First-principles data

At the DFT-r2SCAN level, AgCmS2 [P21/c] shows a calculated E_g of 1.58 eV.
At the optB86b-vdW level, ZnSO4·7H2O [P212121] shows a calculated E_g of 4.92 eV.
According to DFT-HSE06, GeSi5 [C222] (+3% biaxial strain in the (001) plane, other dimensions held) has a calculated E_g of 0.91 eV.
At the DFT-HSE06 level, the (110) Y5Bi4S surface [I4/m] (6.8 Å film) shows a calculated E_g of 0.00 eV.
According to HSE12+SOC, CdSb2 [P43212] has a calculated E_g of 1.32 eV.
At the DFT-HSE06 level, Ag3AsO4 [P-43n] (remark: doubtful) shows a calculated E_g of 1.20 eV. As measured, Ag3AsO4 (P-43n) has a band gap of 1.6 eV (powder).
At the DFT-HSE06 level, BiWSbO6 [C2] shows a calculated E_g of 3.08 eV.
According to DFT-HSE06, β-Sn [I41/amd] (-3.6% uniaxial strain along [100], other dimensions held) has a calculated E_g of 0.00 eV. As measured, unstrained Sn (I41/amd) has a band gap of 0 eV (a metal, no gap).
According to r2SCAN+rVV10, LiVP2Se6 [C2] has a calculated E_g of 0.25 eV.
At the DFT-HSE06 level, LiCrO3F [C2/m] shows a calculated E_g of 4.25 eV.
At the r2SCAN+rVV10 level, LiPuH2Cl8 [P-1] shows a calculated E_g of 1.16 eV.
According to DD-RSH-CAM, Mg3CdO4 [Pmmm] (+0.75% uniaxial strain along [100]) has a calculated E_g of 5.00 eV.
At the TM level, Ba3SrO4 [Pm-3m] shows a calculated E_g of 1.96 eV.
According to PBE0, Ga5As4Sb [R3m] (at 3 GPa) has a calculated E_g of 1.32 eV.
According to DD-RSH-CAM with spin-orbit coupling, Y3Ga3Al2SnO14 [P321] has a calculated E_g of 7.01 eV.
According to DFT-HSE06, SmPS [Pnma] (remark: 4f levels left out) has a calculated E_g of 0.84 eV.
At the DFT-HSE06 level, SrRuO3 [C2/m] shows a calculated E_g of 1.77 eV. In experiments on SrRuO3 (Pnma), the band gap is 0 eV (a metal, no gap).
According to DFT-HSE06, Ba7CaO8 [P-6m2] has a calculated E_g of 3.84 eV.
At the DFT-HSE06 level, a disordered solid solution of Ni0.25Mg0.75Ta2O6 [P42/mnm] shows a calculated E_g of 4.43 eV.
According to HSE03, Co3Ru2Cu2 [C2/m] (on the lattice of Co3Ni2Cu2) has a calculated E_g of 0.00 eV.
At the r2SCAN+rVV10 level, Ba3Ag2 [I4/mmm] shows a calculated E_g of 0.00 eV.
According to DFT-r2SCAN, CuCNS [P63mc] has a calculated E_g of 2.17 eV. Measurements on CuCNS (P63mc) find a band gap of 3.6 eV.
At the DFT-PBEsol level, ScAlN2 [I41/amd] (-1.5% biaxial strain in the (110) plane) shows a calculated E_g of 0.74 eV.
According to DFT-r2SCAN, BaSrAl4Te4Se4 [C222] has a calculated E_g of 2.53 eV.
At the r2SCANh level, V2P3O10 [P21/m] shows a calculated E_g of 1.64 eV.
At the GW (G₀W₀@r2SCAN) level, CdTiTeO6 [P312] shows a calculated E_g of 4.21 eV.
According to DFT-HSE06, CsNaBi [P-1] has a calculated E_g of 0.48 eV.
According to DFT-HSE06, Mg3Au2Pb [P4/mmm] has a calculated E_g of 0.00 eV.
According to DFT-HSE06, RhP3O9 [P-1] has a calculated E_g of 4.12 eV.
According to DFT-HSE06, HgCdS2 [I-42d] has a calculated E_g of 1.25 eV.
According to DFT-HSE06, Na2Cu(SO4)2·2H2O [P21/c] has a calculated E_g of 4.24 eV.
At the DFT-PBEsol level, Sr2PtAl [R3m] (+1.2% biaxial strain in the (0001) plane) shows a calculated E_g of 0.00 eV.